hexagonal TaB₂ by PBEsol => lattice constant a 3.088 Å, lattice constant c 3.288 Å, density 12.39 g/cm³, mean distance to the nearest neighbour 1.997 Å [measured: a = 3.088, c = 3.226 Å (hexagonal), density = 12.54 g/cm³ (hexagonal, theoretical density from lattice)]
ScInN2 (P4/mmm), O substituting for N (next to 2 In and 4 Sc), 1 in 16 by PBE => lattice constant a 3.252 Å, lattice constant c 4.667 Å, mean distance from the doped site to its 6 nearest neighbours 2.365 Å, change in volume per atom 0.277 %
RbN₃ (P4/mmm, no. 123), external pressure of 12 GPa by r²SCAN => lattice constant a 3.268 Å, lattice constant c 5.486 Å, density 3.614 g/cm³, mean distance to the nearest neighbour 1.578 Å, shortest distance from Rb to its first shell of neighbours 2.794 Å, longest distance from Rb to its first shell of neighbours 2.794 Å [measured: RbN3 (tetragonal, I4/mcm) at ambient pressure: density = 2.79 g/cm³ (298 K)]
CdZn3S4 (Pm), -1.6% biaxial strain in the (100) plane by PBEsol => lattice constant a 6.418 Å, lattice constant b 3.790 Å, lattice constant c 6.615 Å, density 4.508 g/cm³, mean distance to the nearest neighbour 2.328 Å, shortest distance from Zn to its first shell of neighbours 2.281 Å
LiYS₂ (R-3m, no. 166) by PBEsol => lattice constant a 3.862 Å, lattice constant c 18.21 Å, density 3.389 g/cm³, mean distance to the nearest neighbour 2.692 Å, mean distance from Li to its 6 nearest neighbours 2.687 Å [measured: a = 3.898, c = 18.56 Å]
Ta₂NbC₃ (P-3m1, no. 164) by PBEsol => lattice constant a 3.142 Å, lattice constant c 7.704 Å
zinc-blende CdS by PBEsol => lattice constant a 5.833 Å, density 4.836 g/cm³, mean distance to the nearest neighbour 2.526 Å, shortest distance from S to its first shell of neighbours 2.526 Å, longest distance from S to its first shell of neighbours 2.526 Å [measured: a = 5.811 Å (cubic, powder), density = 4.82 g/cm³ (cubic)]
BaSmNi2O5 (P4/mmm) by PBE+U => lattice constant a 3.929 Å, lattice constant c 7.681 Å
BeZnSeTe (P3m1, no. 156), -1% biaxial strain parallel to (0001) by PBEsol => lattice constant a 3.921 Å, lattice constant c 6.550 Å, density 5.351 g/cm³, mean distance to the nearest neighbour 2.320 Å, shortest distance from Be to its first shell of neighbours 2.219 Å, longest distance from Be to its first shell of neighbours 2.415 Å
zinc-blende ZnS, +1.5% strain applied along the [111] axis by PBEsol => lattice constant a 5.368 Å, density 4.184 g/cm³, mean distance to the nearest neighbour 2.322 Å, shortest distance from Zn to its first shell of neighbours 2.322 Å, longest distance from Zn to its first shell of neighbours 2.332 Å [measured: unstrained ZnS (cubic, F-43m): density = 4.079 g/cm³ (single crystal, 302 K); unstrained ZnS (sphalerite, F-43m): a = 5.4 Å]
Ru2PtAg (P3m1), Au substituting for Ru (site 5 of 6), 5.56% Au by r²SCAN => lattice constant a 2.747 Å, lattice constant c 27.47 Å, mean distance from the doped site to its 12 nearest neighbours 2.753 Å, change in volume per atom 0.660 %
TiTaSi₄ (F222, no. 22) by PBE => lattice constant a 4.813 Å, lattice constant b 8.328 Å, lattice constant c 8.635 Å, density 6.547 g/cm³, mean distance to the nearest neighbour 2.549 Å, shortest distance from Ti to its first shell of neighbours 2.581 Å